Computed values

According to DFT-r2SCAN, monoclinic Pd4Pt2Sn in C2/m, monoclinic has an energy above hull of 0.0 meV/atom, a cohesive energy of 4.74 eV/atom, a states at Fermi level of 0.61 per eV per atom, an unenhanced Sommerfeld coefficient of 10.08 mJ/(mol K²), a density of 14.24 g/cm³ and a formation energy with spin-orbit coupling of -0.301 eV/atom. At the r²SCAN+rVV10 level, hexagonal Cs6CaS4 in P6_3mc, hexagonal shows an isochoric heat capacity (50 K) of 155 J/(mol K), an isochoric heat capacity (100 K) of 221 J/(mol K), an isochoric heat capacity (200 K) of 257 J/(mol K), an isochoric heat capacity (298 K) of 266 J/(mol K), an isochoric heat capacity (600 K) of 273 J/(mol K) and an isochoric heat capacity (1000 K) of 274 J/(mol K). At the DFT-r2SCAN level, tetragonal Sc3CuGa2 in P4/mmm, tetragonal shows an energy above hull of 46 meV/atom, a cohesive energy of 4.14 eV/atom, a states at Fermi level of 0.52 per eV per atom, an unenhanced Sommerfeld coefficient of 7.38 mJ/(mol K²) and a density of 5.16 g/cm³. At the PBEsol+DMFT level, a (11-20)-oriented surface of hexagonal NbInS2 in P-6m2, hexagonal (t_film = 6.6 Å) shows an electronic heat capacity coefficient γ of 4.520 mJ/(mol K²). At the DFT-PBEsol level, tetragonal NbNi in P4/mmm, tetragonal shows a lowest optical phonon at the zone centre (negative if imaginary) of 186.4 cm⁻¹, a mean linear thermal expansion coefficient at 300 K of 9.129 10⁻⁶/K, a mean Grüneisen parameter at 300 K of 1.984, a heat capacity at constant pressure at 300 K of 48.96 J/(mol K) and an entropy at 298.15 K of 64.64 J/(mol K). According to PBEsol+DMFT at 600 K with a fixed double counting, orthorhombic Ti4SiN2 in Cmcm, orthorhombic has a magnetic ions' share of the states at the poorer edge of the gap by DMFT, taken as 0 if there is no gap or a wide band sets it of 0.00 % and an electronic heat capacity coefficient by DMFT of 10.64 mJ/(mol K²). According to DFT-r2SCAN, triclinic Cs2Li2GeO4 in P-1, triclinic has a vibrational entropy (50 K) of 36.0 J/(mol K), a vibrational entropy (100 K) of 84.6 J/(mol K), a vibrational entropy (200 K) of 167.4 J/(mol K), a vibrational entropy (298 K) of 233.1 J/(mol K), a vibrational entropy (600 K) of 370.8 J/(mol K) and a vibrational entropy (1000 K) of 480.6 J/(mol K). According to DFT-r2SCAN, tetragonal In2Ga2AlSb5 in I-4m2, tetragonal has a mean linear thermal expansion coefficient at 300 K of 5.282 10⁻⁶/K, a mean Grüneisen parameter at 300 K of 0.625, a heat capacity at constant pressure at 300 K of 238.0 J/(mol K) and an entropy at 298.15 K of 398.2 J/(mol K). At the r²SCAN+rVV10 level, monoclinic K2CePaSe4 in P2/m, monoclinic shows an energy above hull of 27 meV/atom, a cohesive energy of 4.76 eV/atom, a states at Fermi level of 0.36 per eV per atom, an unenhanced Sommerfeld coefficient of 6.88 mJ/(mol K²), a density of 5.23 g/cm³ and a formation energy with spin-orbit coupling of -1.767 eV/atom. At the DFT-r2SCAN level, AuAl with 4/12 substitution of Al atoms by Pb (remark: it fails the test of stability) shows a volume change on forming from the elements of 3.84 %, a heat of formation of -0.262 eV/atom and an energy above competing phases of 0.040 eV/atom. According to DFT-r2SCAN, hexagonal LaFeNi4 in P-6m2, hexagonal has an energy above hull of 46 meV/atom, a cohesive energy of 4.70 eV/atom, a states at Fermi level of 0.66 per eV per atom, an unenhanced Sommerfeld coefficient of 9.42 mJ/(mol K²) and a density of 8.27 g/cm³. According to PBEsol+DMFT, monoclinic NiPtTe10 in C2/m, monoclinic (-2% (001) biaxial strain) has an electronic heat capacity coefficient γ of 13.62 mJ/(mol K²). At the r²SCAN+rVV10 level, triclinic Cu(AsF6)2 in P-1, triclinic shows a vibrational entropy (50 K) of 32 J/(mol K), a vibrational entropy (100 K) of 94 J/(mol K), a vibrational entropy (200 K) of 220 J/(mol K), a vibrational entropy (298 K) of 326 J/(mol K), a vibrational entropy (600 K) of 550 J/(mol K) and a vibrational entropy (1000 K) of 732 J/(mol K). At the PBEsol+DMFT level, orthorhombic VNbP2 in Pmc2_1, orthorhombic (in the unit cell of VWP2) shows an electronic heat capacity coefficient γ of 3.928 mJ/(mol K²). According to r²SCAN+rVV10, monoclinic Tl3MnSb2Te6 in C2/m, monoclinic has an energy above hull of 10 meV/atom, a cohesive energy of 2.89 eV/atom, a states at Fermi level of 0.33 per eV per atom, an unenhanced Sommerfeld coefficient of 9.4 mJ/(mol K²), a density of 7.39 g/cm³ and a formation energy with spin-orbit coupling of -0.269 eV/atom. At the PBEsol, harmonic level, hexagonal YGa2 in P6/mmm, hexagonal (element: Ga) shows a ratio of the lowest phonon gap's upper edge to its lower (1 if there is no gap) by PBEsol of 1, a zero-point energy by PBEsol of 27.4 meV per atom, a vibrational entropy at 298 K by PBEsol of 111.6 J/(mol K), a mean frequency of Ga's vibrations by PBEsol of 157 cm⁻¹, a mean force constant of Ga by PBEsol of 129 N/m and a root-mean-square displacement of Ga along one axis at 0 K by PBEsol of 0.0469 Å. At the PBEsol+DMFT level, hexagonal Nb2AuC in P6_3/mmc, hexagonal shows an electronic heat capacity coefficient γ of 5.612 mJ/(mol K²). According to PBEsol+DMFT, cubic Ba2PtFeZn6 in Fm-3m, cubic has an electronic heat capacity coefficient γ of 16.34 mJ/(mol K²). According to r²SCAN+rVV10, tetragonal GaAs in P4_2/mnm, tetragonal has an isochoric heat capacity (50 K) of 14.2 J/(mol K), an isochoric heat capacity (100 K) of 29.6 J/(mol K), an isochoric heat capacity (200 K) of 42.6 J/(mol K), an isochoric heat capacity (298 K) of 46.4 J/(mol K), an isochoric heat capacity (600 K) of 49.0 J/(mol K) and an isochoric heat capacity (1000 K) of 49.6 J/(mol K). Experiment gives GaAs (F-43m) a heat capacity of 46.2 J/(mol K) (298.15 K, evaluated compilation). According to DFT-r2SCAN, hexagonal Tb3Mn2C6 in P6_3/m, hexagonal has an energy above hull of 13 meV/atom, a states at Fermi level of 0.19 per eV per atom, an unenhanced Sommerfeld coefficient of 5.0 mJ/(mol K²), a density of 7.68 g/cm³ and a net moment without 4f moments of 2.91 μB per formula unit. At the PBEsol+DMFT level, tetragonal ZrTiGe in I4/mmm, tetragonal shows an electronic heat capacity coefficient γ of 9.426 mJ/(mol K²). According to DFT-r2SCAN, tetragonal Ba2Au5Ga3 in P-4m2, tetragonal has an energy above hull of 53 meV/atom, a cohesive energy of 3.55 eV/atom, a states at Fermi level of 0.33 per eV per atom, an unenhanced Sommerfeld coefficient of 7.7 mJ/(mol K²), a density of 10.47 g/cm³ and a formation energy with spin-orbit coupling of -0.577 eV/atom. At the r²SCAN+rVV10 level, Si–Ti–Mg–O glass (26.8 at.% Si, 5.4 at.% Ti, 1.7 at.% Mg and 66.1 at.% O) (remark: a learned potential made the glass) shows a vibrational entropy at 300 K of 1.80 k_B per atom and a zero-point energy of 99.0 meV/atom. According to r²SCAN+rVV10, harmonic, at constant volume, ZnBeTe2 in I-42d has a harmonic heat capacity at 298 K by r2SCAN of 89.6 J/(mol K).